{"compound": "LiCaPb", "space_group": "#187", "method": "r2SCAN", "volume per atom [Å³/atom]": 25.8, "measured": "volume = 25.73 Å³/atom (293 K, diffraction)"}
{"compound": "Mn2FeSbO6", "space_group": "#146", "method": "r²SCAN+U", "ρ [g/cm3]": 5.58, "decomposition energy ΔEd (compound minus competing phases) [meV atom⁻¹]": -28, "measured": "Mn2FeSbO6 (ilmenite type, R-3): density = 5.63 g/cm³"}
{"compound": "CuP2O6 (copper(II) metaphosphate)", "space_group": "#122", "method": "r2SCAN", "volume per atom [Å³/atom]": 13.6, "measured": "CuP2O6 (C2/c): volume = 11.86 Å³/atom (diffraction)"}
{"compound": "V4CN3", "space_group": "#194", "method": "r2SCAN", "magnetic moment per atom [μ_B/atom]": 0.00}
{"compound": "Na2PtH4", "space_group": "#139", "method": "r2SCAN", "ρ [g/cm3]": 5.18, "atomisation energy per atom [eV per atom]": 2.82, "electronic DOS g(EF) [per eV per atom]": 0.103}
{"compound": "Ca2NiIrO6", "space_group": "#12", "method": "r2SCAN", "calculated minimum direct energy gap [eV]": 0.74}
{"compound": "La2Zn2I", "space_group": "#166", "method": "r2SCAN", "calculated bandgap [eV]": 0.00}
{"compound": "body-centered cubic tantalum metal", "method": "PBE", "volume per atom [Å³/atom]": 18.3, "measured": "volume = 18.06 Å³/atom (diffraction)"}
{"compound": "WSeTe", "space_group": "#164", "system": "ultrathin sheet, 2 layers", "method": "PBE+D3(BJ)", "cleaving energy [J m⁻²]": 0.58}
{"compound": "TiMo2", "space_group": "P-3m1", "method": "PBEsol", "Debye temperature (elastic) [K]": 389.9}
{"compound": "La3Ti2N5I2", "space_group": "#139", "method": "r²SCANh", "volume per atom [Å³/atom]": 19.8}
{"compound": "Fe3Cl7", "space_group": "#1", "method": "r²SCAN+U+rVV10", "ρ [g/cm3]": 3.10, "decomposition energy ΔEd (compound minus competing phases) [meV atom⁻¹]": 22}
{"compound": "Nb2TaCN2", "space_group": "#156", "method": "r2SCAN", "volume per atom [Å³/atom]": 11.0}
{"compound": "CuTeCl", "space_group": "#5", "method": "r²SCAN+rVV10", "volume per atom [Å³/atom]": 27.1}
{"compound": "Se", "space_group": "P3121", "method": "r²SCAN+rVV10", "lowest optical phonon frequency at Γ (imaginary shown as negative) [cm^-1]": 108.8}
{"compound": "NbAl", "space_group": "I41/amd", "method": "PBEsol", "phonon-limited basal-plane resistivity at 300 K [μΩ cm]": 35.11, "phonon-limited resistivity along the c axis at 300 K [μΩ cm]": 14.70, "total EPC strength λ": 0.379, "average distance an electron travels between collisions at 300 K [nm]": 5.874}